Compound; Symmetry; System; Theory; Remark; ω_max(Γ) [1/cm]; expt.
ordered MnAl₀.₅In₀.₅; P4/mmm, No. 123; -; DFT-PBEsol; without LO-TO splitting; 278; -
SrCaY₄S₈; R3m, No. 160; -; r²SCAN+rVV10; without LO-TO splitting; 341; -
cubic Laves phase TiCo₂; -; under biaxial strain of +3% in the (110) plane, other dimensions fixed; HSE12; without LO-TO splitting; 344; -
CH₃Cl; Cmc2₁, No. 36; external pressure of 6 GPa; HSE06+D3; without LO-TO splitting; 3234; -
GeSi₆C; P3m1, No. 156; -; DFT-r2SCAN; without LO-TO splitting; 645; -
wurtzite BAs; P63mc; +1% biaxial strain in the (10-10) plane; DFT-PBEsol; without LO-TO splitting; 686; unstrained BAs (zinc blende, F-43m): highest zone-centre phonon 697.7 cm⁻¹ (single crystal, Raman spectroscopy)
Al₅O₃(PO₄)₃; C2, No. 5; -; DFT-r2SCAN; without LO-TO splitting; 1233; -
Ba₃Ta₂O₈; R-3m, No. 166; -; DFT-r2SCAN; "has imaginary modes; without LO-TO splitting"; 879; -
Ga₃AlN₂P₂; P3m1, No. 156; keeping the Ga₃AlN₂As₂ lattice; PET-OMat-S (machine-learned potential); without LO-TO splitting; 528; -
TiIrCoGe; I-4m2, No. 119; -; SG4; without LO-TO splitting; 298; -
BaAuO₂; P6₃/mmc, No. 194; +1.12% [0001]/[11-20] shear strain; DFT-r2SCAN; without LO-TO splitting; 695; -
Al₂In₂PAsSb₂; Fmm2, No. 42; [100] axis strained uniaxially by -2%; DFT-r2SCAN; without LO-TO splitting; 375; -
Y₃BiO₆; R-3, No. 148; -; DFT-r2SCAN; without LO-TO splitting; 576; -
LiCuHgSnS₄; I-4, No. 82; -; DFT-r2SCAN; without LO-TO splitting; 376; -
CrAg₃Te₄; P-43m, No. 215; -; PET-OMat-S (machine-learned potential); without LO-TO splitting; 225; -
SrYAuTe3; P21/m; -; r²SCAN+rVV10; without LO-TO splitting; 184; -
La2NiN2; I4/mmm; -; DFT-PBEsol; without LO-TO splitting; 570; -
Au2InAlS2Se2; C2; -; DFT-PBEsol; without LO-TO splitting; 452; -
epsilon-Fe; -; -; MEAM (force field); without LO-TO splitting; 257; -
NbRuNiCu; Pmmm; -; HSEsol; without LO-TO splitting; 268; -
Sr₃PtO₄; I4/mmm, No. 139; -; DFT-HSE06; without LO-TO splitting; 695; -
Ge₃Si₆C; R3m, No. 160; -; PET-OMAD-S (machine-learned potential); without LO-TO splitting; 727; -
Ag₄Pt; R-3m, No. 166; -; DFT-PBEsol; without LO-TO splitting; 179; -
Fe2CrCSn; P4/mmm; +3% uniaxial strain along [001], other dimensions held; DFT-r2SCAN; without LO-TO splitting; 596; -
Rb₂PdSe₂; Immm, No. 71; -; r²SCAN+rVV10; without LO-TO splitting; 233; -
RhPt; P4/nmm; -; HSE12; without LO-TO splitting; 250; -
GeAsSe; Pnna; -; r²SCAN+rVV10; without LO-TO splitting; 323; -
C40 CrSi2; P6222; +4.5% uniaxial strain along [11-20], other dimensions held; DFT-HSE06; without LO-TO splitting; 495; unstrained CrSi2 (P6422): highest zone-centre phonon 456 cm⁻¹ (single crystal, 295 K, circularly polarised Raman)
BaZrO3; I4/mcm; +3% biaxial strain in the (001) plane, other dimensions held; DFT-PBEsol; without LO-TO splitting; 738; unstrained BaZrO3 (cubic perovskite, Pm-3m): highest zone-centre phonon 520 cm⁻¹ (ceramic, IR spectroscopy)
Y4IrS3; Cmmm; -; SevenNet-0 (machine-learned potential); without LO-TO splitting; 260; -
ordered Ga₀.₂Al₀.₈P; I-4, No. 82; (001) in-plane biaxial strain of -0.8%; DFT-r2SCAN; without LO-TO splitting; 447; -
Hf4AgZn; P4/mmm; -; MACE-MPA-0 (machine-learned potential); without LO-TO splitting; 149; -